DFT results

Within r²SCAN with HSE06 band edges, interstitial Ga in Pr4Ga2O9 (P21/c) (remark: further charges may be stable) is found to have a zero-phonon line for electron capture in charge state +2 of 2.63 eV, a Franck–Condon shift for electron capture at charge +2 of 1.16 eV, an emission maximum assuming radiative electron capture by a center of charge +2 of 1.47 eV and a PL FWHM (300 K, electron capture, initial charge +2) of 0.68 eV. Within r²SCAN, of the electrons alone, at long wavelengths, calcium metaniobate (P-3, no. 147) is found to have a birefringence of 0.394 and a refractive index of 2.041. In experiments on CaNb2O6 (Pbcn), the refractive index is 2.07 (along a, alpha index). Within DFT (r2SCAN), Zn7P10 (Fdd2) is found to have a maximum Pockels coefficient r_max of 0.56 pm/V, a largest product of the cubed refractive index and the Pockels coefficient of 22.1 pm/V and a largest electro-optic n³r normalised to the permittivity along the field of 1.24 pm/V. ZnBr2 (I41/acd) was studied in DFT-LDA, where its enthalpy of formation equals -0.83 eV/atom. In the lab, it shows a formation enthalpy of -326.9 kJ/mol (298 K). Within PET-OMat-S+D3(BJ) (machine-learned potential), Sr4Te3 (R-3m, no. 166) (at 2 GPa) is found to have a frequency of the lowest Γ-point optical mode (negative values denote imaginary frequencies) of 44.56 cm⁻¹. Within DFT (PBEsol), the (010) face of phosphorus(V) bromide (Pbcm, no. 57) (8.8 Å film) is found to have a surface ionization potential of 6.25 eV. Within DFT (r2SCAN), Ga3PdRh4 (P4/mmm, no. 123) is found to have a net spin moment of 0.14 μ_B/atom. Zr4CSb2P (P-3m1, no. 164) was studied in DFT (r2SCAN), where its nearest-neighbour Zr–C distance equals 2.42 Å, its nearest-neighbour Zr–P distance equals 2.56 Å and its nearest-neighbour Zr–Sb distance equals 2.94 Å. Within DFT (r2SCAN), Sn3Ir4Ba2Sb (P-4m2, no. 115) is found to have an average volume per atom of 23.2 Å^3/atom. CaYCu4Si4 (P4/mmm) was studied in DFT (r2SCAN), where its ωp equals 5.01 eV, its Fermi velocity vF (rms) equals 7.96 ×10⁵ m/s, its ρ0λ product equals 16.1 ×10⁻¹⁶ Ω m², its ωp,min equals 4.78 eV, its ωp,max equals 5.12 eV and its resistivity × MFP along the best axis equals 15.7 ×10⁻¹⁶ Ω m². IrScO4 (P2_1/c, no. 14) was studied in DFT (r2SCAN), where its AFM ordering temperature (TN) equals 313 K, its magnetic ordering temperature in the mean-field approximation equals 580 K, its Curie-Weiss temperature θCW equals 231 K, its magnon band width equals 327 meV, its highest magnon speed equals 36 km/s and its velocity of the slowest spin waves equals 18 km/s. Within r²SCAN+rVV10, a-Zr–Si–Sr–O (26.1 at.% Zr, 5.2 at.% Si, 3.1 at.% Sr and 65.6 at.% O) (remark: a learned potential made the glass; this method failed its lab check; its conductivities tend to be low) is found to have an Allen-Feldman thermal conductivity at room temperature of 0.922 W/mK and a heat diffusivity at room temperature of 0.386 mm²/s. Within DFT (r2SCAN), Pd3Bi2Te2 (C2/m) is found to have an average atomic basin volume of palladium from Bader analysis of 19.3 Å3, an average atomic basin volume of bismuth from Bader analysis of 25.8 Å3 and an average atomic basin volume of tellurium from Bader analysis of 29.6 Å3. Within GW (G₀W₀@r²SCAN), zinc selenite (Pnma, no. 62) is found to have a calculated lowest direct bandgap of 6.13 eV, a quasiparticle weight at the valence band maximum of 0.79, a Z_CBM of 0.83, a calculated band gap including spin-orbit coupling of 5.89 eV and a calculated spin-orbit-corrected direct band-gap energy of 6.13 eV. BiIn2Pd8 (P4/mmm, no. 123) was studied in DFT (r2SCAN) (remark: metallic, and in good metals electrons carry most of the heat), where its Pugh's ductility index (B/G) equals 3.05, its longitudinal wave speed cL equals 4.28 km/s, its transverse sound velocity equals 2.04 km/s, its mean sound velocity vm equals 2.30 km/s, its Debye temperature θD equals 265 K and its κ_min equals 0.70 W/mK. Within DFT (r2SCAN), ScMgRhCu (F-43m) is found to have an Im ε_inter at ħω = 3 eV of 11 and an Im ε_inter at ħω = 5 eV of 8.5.